First-principles data

Ag2 Au8 Ni1 in No. 12 was studied in r2SCAN meta-GGA, where its ΔE$_{hull}$ equals 47 meV per atom, its cohesive energy equals 3.43 eV per atom, its N(E$_F$) equals 0.37 per eV per atom, its γ$_{bare}$ equals 9.7 mJ/(mol K²), its crystallographic density D$_x$ equals 16.57 g cm⁻³ and its SOC-corrected formation energy equals -0.001 eV per atom.

Ba5 Ga4 Sr1 in No. 12 was studied in r2SCAN meta-GGA, where its ΔE$_{hull}$ equals 67 meV per atom, its cohesive energy equals 2.67 eV per atom, its N(E$_F$) equals 0.57 per eV per atom, its γ$_{bare}$ equals 13.5 mJ/(mol K²) and its crystallographic density D$_x$ equals 4.05 g cm⁻³.

Sn1 Zn3 in No. 2 was studied in r2SCAN meta-GGA, where its ΔE$_{hull}$ equals 120 meV per atom, its cohesive energy equals 1.80 eV per atom, its N(E$_F$) equals 0.25 per eV per atom, its γ$_{bare}$ equals 2.40 mJ/(mol K²), its crystallographic density D$_x$ equals 7.14 g cm⁻³ and its SOC-corrected formation energy equals 0.121 eV per atom.

Pt7 Si2 Sr3 in No. 166 was studied in r2SCAN meta-GGA, where its ΔE$_{hull}$ equals 0.0 meV per atom, its cohesive energy equals 5.53 eV per atom, its N(E$_F$) equals 0.33 per eV per atom, its γ$_{bare}$ equals 9.2 mJ/(mol K²), its crystallographic density D$_x$ equals 12.27 g cm⁻³ and its SOC-corrected formation energy equals -0.953 eV per atom.

Within r²SCAN+rVV10, Bi1 S2 Y4 in No. 63 is found to have a ΔE$_{hull}$ of 4 meV per atom, a cohesive energy of 5.38 eV per atom, a N(E$_F$) of 0.31 per eV per atom, a γ$_{bare}$ of 5.11 mJ/(mol K²), a crystallographic density D$_x$ of 5.97 g cm⁻³ and a SOC-corrected formation energy of -1.649 eV per atom.

Within r2SCAN meta-GGA, P5 Pd16 Sb1 in No. 2 is found to have a ΔE$_{hull}$ of 24 meV per atom, a cohesive energy of 4.35 eV per atom, a N(E$_F$) of 0.39 per eV per atom, a γ$_{bare}$ of 20.0 mJ/(mol K²), a crystallographic density D$_x$ of 10.06 g cm⁻³ and a SOC-corrected formation energy of -0.474 eV per atom.

Ba1 Ga2 Ni3 in No. 12 was studied in r2SCAN meta-GGA, where its ΔE$_{hull}$ equals 62 meV per atom, its cohesive energy equals 3.91 eV per atom, its N(E$_F$) equals 0.54 per eV per atom, its γ$_{bare}$ equals 7.68 mJ/(mol K²) and its crystallographic density D$_x$ equals 6.78 g cm⁻³.

Co1 Ti5 in No. 63 was studied in r2SCAN meta-GGA, where its ΔE$_{hull}$ equals 93 meV per atom, its cohesive energy equals 4.73 eV per atom, its N(E$_F$) equals 1.09 per eV per atom, its γ$_{bare}$ equals 15.48 mJ/(mol K²) and its crystallographic density D$_x$ equals 5.19 g cm⁻³.

Ir2 Mg5 Y1 in No. 71 was studied in r2SCAN meta-GGA, where its ΔE$_{hull}$ equals 68 meV per atom, its cohesive energy equals 3.75 eV per atom, its N(E$_F$) equals 0.37 per eV per atom, its γ$_{bare}$ equals 6.88 mJ/(mol K²), its crystallographic density D$_x$ equals 6.05 g cm⁻³ and its SOC-corrected formation energy equals -0.369 eV per atom.

Within r2SCAN meta-GGA, Al1 F6 Li2 in No. 136 is found to have a ΔE$_{hull}$ of 91 meV per atom, a cohesive energy of 4.40 eV per atom, a N(E$_F$) of 0.52 per eV per atom, a γ$_{bare}$ of 11.07 mJ/(mol K²) and a crystallographic density D$_x$ of 2.88 g cm⁻³.

Within r2SCAN meta-GGA, Pt3Ge2 in Pnma is found to have a ΔE$_{hull}$ of 5 meV per atom, a cohesive energy of 5.40 eV per atom, a N(E$_F$) of 0.30 per eV per atom, a γ$_{bare}$ of 3.55 mJ/(mol K²), a crystallographic density D$_x$ of 15.06 g cm⁻³ and a SOC-corrected formation energy of -0.401 eV per atom.

Pu3O5N in C2/c was studied in r2SCAN meta-GGA, where its ΔE$_{hull}$ equals 56 meV per atom, its cohesive energy equals 6.30 eV per atom, its N(E$_F$) equals 0.20 per eV per atom, its γ$_{bare}$ equals 4.23 mJ/(mol K²), its crystallographic density D$_x$ equals 11.81 g cm⁻³ and its SOC-corrected formation energy equals -3.165 eV per atom.

Ni3 S4 V1 in No. 215 was studied in r2SCAN meta-GGA, where its ΔE$_{hull}$ equals 5 meV per atom, its cohesive energy equals 4.51 eV per atom, its N(E$_F$) equals 0.30 per eV per atom, its γ$_{bare}$ equals 5.68 mJ/(mol K²) and its crystallographic density D$_x$ equals 4.10 g cm⁻³.

Within r2SCAN meta-GGA, Ni5 Rh1 Zn4 in No. 123 is found to have a ΔE$_{hull}$ of 61 meV per atom, a cohesive energy of 3.65 eV per atom, a N(E$_F$) of 0.44 per eV per atom, a γ$_{bare}$ of 10.4 mJ/(mol K²) and a crystallographic density D$_x$ of 9.30 g cm⁻³.

Within r2SCAN meta-GGA, Mg2 Pt3 Sb1 in No. 166 is found to have a ΔE$_{hull}$ of 180 meV per atom, a cohesive energy of 4.42 eV per atom, a N(E$_F$) of 0.37 per eV per atom, a γ$_{bare}$ of 5.28 mJ/(mol K²), a crystallographic density D$_x$ of 11.53 g cm⁻³ and a SOC-corrected formation energy of -0.554 eV per atom.

gold diantimonide (AuSb2) in No. 164 was studied in r²SCAN+rVV10, where its ΔE$_{hull}$ equals 33 meV per atom, its cohesive energy equals 3.16 eV per atom, its N(E$_F$) equals 0.50 per eV per atom, its γ$_{bare}$ equals 3.57 mJ/(mol K²), its crystallographic density D$_x$ equals 9.96 g cm⁻³ and its SOC-corrected formation energy equals -0.036 eV per atom. Measurements on AuSb2 (Pa-3) find a formation enthalpy of -19.46 kJ/mol, or -0.06723 eV/atom (298 K). Measurements on AuSb2 (aurostibite, pyrite type, Pa-3) find a density of 9.98 g/cm³ (synthetic material).

Within r2SCAN meta-GGA, Ba5Au4Zn in P4/mmm is found to have a ΔE$_{hull}$ of 36 meV per atom, a cohesive energy of 3.17 eV per atom, a N(E$_F$) of 0.82 per eV per atom, a γ$_{bare}$ of 19.4 mJ/(mol K²), a crystallographic density D$_x$ of 7.96 g cm⁻³ and a SOC-corrected formation energy of -0.624 eV per atom.

Within r2SCAN meta-GGA, Au6 Mg5 in No. 71 is found to have a ΔE$_{hull}$ of 58 meV per atom, a cohesive energy of 3.16 eV per atom, a N(E$_F$) of 0.27 per eV per atom, a γ$_{bare}$ of 7.0 mJ/(mol K²), a crystallographic density D$_x$ of 10.87 g cm⁻³ and a SOC-corrected formation energy of -0.519 eV per atom.

Within r²SCAN+U+rVV10, Cl5 Cu2 Rb2 in No. 46 is found to have a ΔE$_{hull}$ of 18 meV per atom, a N(E$_F$) of 0.26 per eV per atom, a γ$_{bare}$ of 5.58 mJ/(mol K²) and a crystallographic density D$_x$ of 3.37 g cm⁻³.

CaCr2Al10 in P4/nmm was studied in r2SCAN meta-GGA, where its ΔE$_{hull}$ equals 16 meV per atom, its cohesive energy equals 3.65 eV per atom, its N(E$_F$) equals 0.39 per eV per atom, its γ$_{bare}$ equals 11.8 mJ/(mol K²) and its crystallographic density D$_x$ equals 3.18 g cm⁻³.

Au1 Mn1 Pt1 Zn1 in No. 119 was studied in r2SCAN meta-GGA, where its ΔE$_{hull}$ equals 46 meV per atom, its cohesive energy equals 3.90 eV per atom, its N(E$_F$) equals 0.24 per eV per atom, its γ$_{bare}$ equals 2.28 mJ/(mol K²), its crystallographic density D$_x$ equals 13.93 g cm⁻³ and its SOC-corrected formation energy equals -0.444 eV per atom.

La14Co3Pt6 in P3m1 was studied in r2SCAN meta-GGA, where its ΔE$_{hull}$ equals 56 meV per atom, its cohesive energy equals 5.17 eV per atom, its N(E$_F$) equals 0.93 per eV per atom, its γ$_{bare}$ equals 50.6 mJ/(mol K²), its crystallographic density D$_x$ equals 8.56 g cm⁻³ and its SOC-corrected formation energy equals -0.664 eV per atom.

Within r2SCAN meta-GGA, monoclinic RhBi$_2$ is found to have a ΔE$_{hull}$ of 0.0 meV per atom, a cohesive energy of 3.56 eV per atom, a N(E$_F$) of 0.17 per eV per atom, a γ$_{bare}$ of 1.23 mJ/(mol K²), a crystallographic density D$_x$ of 11.63 g cm⁻³ and a SOC-corrected formation energy of -0.163 eV per atom. In experiments on it, the density is 11.86 g/cm³ (α, pycnometric).

La5 Sb3 in No. 193 was studied in r²SCAN+rVV10, where its ΔE$_{hull}$ equals 12 meV per atom, its cohesive energy equals 4.88 eV per atom, its N(E$_F$) equals 0.81 per eV per atom, its γ$_{bare}$ equals 15.28 mJ/(mol K²), its crystallographic density D$_x$ equals 6.73 g cm⁻³ and its SOC-corrected formation energy equals -1.190 eV per atom. When La5 Sb3 (P63/mcm) is measured, the formation enthalpy is -853.7 kJ/mol (300 K, direct-reaction isoperibol calorimetry).